First-principles data

We ran r²SCAN+rVV10 with HSE06 band edges on substitutional Eu on the Li site (Eu_Li) in hexagonal AsBaLi (space group P-6m2, hexagonal) (under the most favorable growth conditions for the defect) (remark: further charges may be stable) and found that its ΔHf (EF = E_VBM + Eg/2) is 1.04 eV.

We ran DFT (r2SCAN) on mohite (Cu2S3Sn) and found that its elastic shear modulus is 29 GPa and its tensile modulus is 78 GPa.

When electron transport in monoclinic P3Sr (space group C2/m, monoclinic) is calculated with r²SCAN+SOC (remark: The undoped crystal's own electrons and holes change the coefficient by 10 μV/K or more up to 10¹⁹ per cm³ at 300 K, up to 10¹⁹ at 600 K and up to 10²⁰ at 900 K, and the second set's often at heavier doping and lower temperature too. Those values, of which some even have their sign reversed, hang on the gap, and on giving electrons and holes the same relaxation time. r2SCAN can close a real gap. HSE06 gives these bands a gap of 0.31 eV), the largest ratio of power factor to scattering time at 600 K with a thermopower of at least 100 μV/K in magnitude is 17 ×10¹⁰ W/(m K² s).

When monoclinic O2SSbY (space group P21/m, monoclinic) is calculated with DFT (r2SCAN), the elastic stiffness C44 is 59.7 GPa, the elastic stiffness C55 is 34.9 GPa, the elastic stiffness C66 is 24.0 GPa, the elastic stiffness C15 is -4.6 GPa, the elastic stiffness C25 is -4.8 GPa and the elastic stiffness C35 is -11.7 GPa.

We ran DFT-PBEsol on ilmenite-type GeMgO3 (space group R-3, rhombohedral) (+3% (10-10) biaxial strain, out-of-plane dimension fixed) (remark: without LO-TO splitting) and found that its highest phonon wavenumber at q = 0 (without LO–TO splitting) is 646 cm-1. In experiments on unstrained GeMgO3 (R-3), the highest zone-centre phonon is 722 cm⁻¹ (powder, Raman and infrared spectroscopy).

When hexagonal Al3RhRu2Sc3 (space group P-62m, hexagonal) is calculated with DFT (r2SCAN), the width of the hyperbolic region is 0.00 eV and the ⟨ε2^inter⟩ (800–2500 nm) is 52.

We ran DFT (r2SCAN) on cubic CoInNbRh (space group F-43m, cubic) and found that its cell volume per atom is 15.6 Å³ per atom.

We ran r²SCAN+SOC on tetragonal FeNb2W (space group P4/mmm, tetragonal) and found that its orbital moment per Nb atom (M ∥ c) is -0.008 Bohr magnetons, its orbital moment per Fe atom (M ∥ c) is 0.075 Bohr magnetons and its local orbital moment on Fe for spin quantisation along the a axis is 0.073 Bohr magnetons.